DFT-r2SCAN gives SmMn$_2$Ge$_2$ in #139 (remark: 4f moments left out) a largest atomic moment of 3.61 μB, a magnetisation of 0.00 T, a size of the spin polarisation at Fermi level of 0.00 % and a lead of parallel spins over the best other order of -67 meV per magnetic atom. When it is measured, the saturation moment per atom is 0.68 μB (powder, 1.5 K, magnetisation to 7 T).
DFT-r2SCAN predicts that NiPt in #194 has a largest atomic moment of 0.95 μB, a magnetisation of 0.50 T, a size of the spin polarisation at Fermi level of 78 % and a lead of parallel spins over the best other order of 23 meV per magnetic atom. Experimentally, Ni0.5Pt0.5 (alloy, Fm-3m) has an ordered moment of 0.28 μB (for Ni, magnetic diffuse neutron scattering) and a saturation moment per atom of 0.22 μB (average moment per atom).
DFT-r2SCAN gives Y$_2$MnNi in #109 a largest atomic moment of 3.54 μB, a magnetisation of 0.00 T, a size of the spin polarisation at Fermi level of 0.00 % and a lead of parallel spins over the best other order of -73 meV per magnetic atom.
r2SCAN+U predicts that MnTiO$_4$ in #109 has a largest atomic moment of 2.56 μB, a magnetisation of 0.00 T and a lead of parallel spins over the best other order of -6 meV per magnetic atom.
r2SCAN+rVV10 gives NbMoTe4 in P-6m2 (remark: the magnetic order is undecided) a largest atomic moment of 0.55 μB, a magnetisation of 0.00 T, a size of the spin polarisation at Fermi level of 0.00 % and a lead of parallel spins over the best other order of -8 meV per magnetic atom.
r2SCAN+U gives titanium monoxide in #221 a largest atomic moment of 0.59 μB, a magnetisation of 0.10 T, a size of the spin polarisation at Fermi level of 1 % and a lead of parallel spins over the best other order of -5 meV per magnetic atom.
DFT-r2SCAN predicts that FePt$_8$Ga$_7$Sn$_8$ in #216 (remark: the magnetic order is undecided) has a largest atomic moment of 3.41 μB, a magnetisation of 0.00 T and a size of the spin polarisation at Fermi level of 0.00 %.
DFT-r2SCAN predicts that NiAs-type vanadium phosphide has a largest atomic moment of 1.15 μB, a magnetisation of 0.00 T, a size of the spin polarisation at Fermi level of 0.00 % and a lead of parallel spins over the best other order of -67 meV per magnetic atom.
DFT-r2SCAN gives Ag$_3$PdGaO$_4$ in #157 (remark: the magnetic order is undecided) a largest atomic moment of 0.38 μB, a magnetisation of 0.03 T, a size of the spin polarisation at Fermi level of 39 % and a lead of parallel spins over the best other order of 0.0 meV per magnetic atom.
DFT-r2SCAN predicts that Li$_2$AuTaTe$_4$ in #12 has a largest atomic moment of 0.79 μB, a magnetisation of 0.00 T and a size of the spin polarisation at Fermi level of 0.00 %.
r2SCAN+rVV10 gives FeScGeSe5 in P-1 a largest atomic moment of 3.27 μB, a magnetisation of 0.01 T, a size of the spin polarisation at Fermi level of 36 % and a lead of parallel spins over the best other order of -288 meV per magnetic atom.